cubic NbO (space group Pm-3m) / PBEsol with the coupling to phonons / linear specific heat coefficient 2.65 mJ/(mol K²) [experiment: Sommerfeld coefficient = 2.48 mJ/(mol K²) (ordered defect NaCl)]
orthorhombic In4PdSr (space group Cmcm) / a learned potential, harmonic, at constant volume, without any electrons' part, on a structure that the potential relaxed and DFT didn't / harmonic vibrational heat capacity at T = 298 K using a machine-learning force field (MLFF) 145.8 J/(mol K)
Ni6Pd2Pt (space group P42/mnm) / r²SCAN / ΔE_hull 45 meV atom⁻¹ / cohesive energy 4.65 eV/atom / electronic DOS g(EF) 0.86 per eV per atom / γ_band 18.36 mJ/(mol K²) / mass density 11.46 g/cm3 / formation energy E_f calculated with spin–orbit coupling (SOC) 0.001 eV/atom
Mg2TiZn3 (space group P4/mmm) / r²SCAN / ΔE_hull 59 meV atom⁻¹ / cohesive energy 2.21 eV/atom / electronic DOS g(EF) 0.40 per eV per atom / γ_band 5.70 mJ/(mol K²) / mass density 4.91 g/cm3
tetragonal HgBeGe2As4 (space group I-4) / r²SCAN, harmonic, at constant volume / r2SCAN harmonic phonon heat capacity at 298 K 181.6 J/(mol K)
triclinic Cu4MgTe2Se3 (space group P1) / PBEsol+DMFT / coefficient of the T-linear term in the electronic heat capacity 14.22 mJ/(mol K²)
orthorhombic AlVZr (space group Amm2) / r²SCAN / ΔE_hull 61 meV atom⁻¹ / cohesive energy 4.98 eV/atom / electronic DOS g(EF) 0.73 per eV per atom / γ_band 5.16 mJ/(mol K²) / mass density 5.31 g/cm3
tetragonal RhCoHf2 (space group P4/mmm) / r²SCAN / ΔE_hull 38 meV atom⁻¹ / cohesive energy 6.36 eV/atom / electronic DOS g(EF) 0.54 per eV per atom / γ_band 5.12 mJ/(mol K²) / mass density 12.9 g/cm3 / formation energy E_f calculated with spin–orbit coupling (SOC) -0.650 eV/atom
monoclinic CuFeP6 (space group C2/m) / r²SCAN / ΔE_hull 103 meV atom⁻¹ / cohesive energy 3.79 eV/atom / electronic DOS g(EF) 0.32 per eV per atom / γ_band 6.08 mJ/(mol K²) / mass density 4.20 g/cm3
tetragonal VW3 (space group P4/mmm) / GGA-PBEsol / minimum optical phonon frequency ω_min at the Γ point (imaginary modes negative) 154.0 cm⁻¹ / average linear CTE at 300 K 4.676 ppm/°C / heat-capacity-weighted average of the mode Grüneisen parameters at 300 K 1.606 / isobaric heat capacity Cp at T = 300 K 94.64 J/(mol K) / S(298.15 K) 120.32 J/(mol K)
tetragonal Sm4Si2O7S3 (space group I4_1/amd) / r²SCAN / vib. entropy (50 K) 30 J/(mol K) / vib. entropy (100 K) 102 J/(mol K) / vib. entropy (200 K) 243 J/(mol K) / vib. entropy (298 K) 355 J/(mol K) / vib. entropy (600 K) 592 J/(mol K) / vib. entropy (1000 K) 784 J/(mol K)
amorphous Zr39Cu33Ti28 / r²SCAN (remark: a learned potential made the glass; some cells are partly ordered) / electronic DOS g(EF) 1 per eV per atom / bare band specific-heat coefficient γb 2.9 ×10⁻⁴ k_B/K per atom
monoclinic Ga4Au2Pd (space group C2/m) / r²SCAN / ΔE_hull 64 meV atom⁻¹ / cohesive energy 3.47 eV/atom / electronic DOS g(EF) 0.26 per eV per atom / γ_band 4.34 mJ/(mol K²) / mass density 10.45 g/cm3 / formation energy E_f calculated with spin–orbit coupling (SOC) -0.293 eV/atom
tetragonal NiV (space group P4/mmm) / PBEsol+DMFT / coefficient of the T-linear term in the electronic heat capacity 6.310 mJ/(mol K²)
Ta3NbGa2C2 (space group P3m1) / r²SCAN / ΔE_hull 9 meV atom⁻¹ / cohesive energy 6.99 eV/atom / electronic DOS g(EF) 0.38 per eV per atom / γ_band 7.20 mJ/(mol K²) / mass density 11.65 g/cm3 / formation energy E_f calculated with spin–orbit coupling (SOC) -0.587 eV/atom
thortveitite (Sc2Si2O7) / r²SCAN / average linear CTE at 300 K 2.131 ppm/°C / heat-capacity-weighted average of the mode Grüneisen parameters at 300 K 0.459 / isobaric heat capacity Cp at T = 300 K 181.7 J/(mol K) / S(298.15 K) 158.1 J/(mol K) [experiment: linear thermal expansion coefficient = 5.4 10⁻⁶/K (polycrystal, 295 to 1523 K, dilatometry up to 1250 °C)]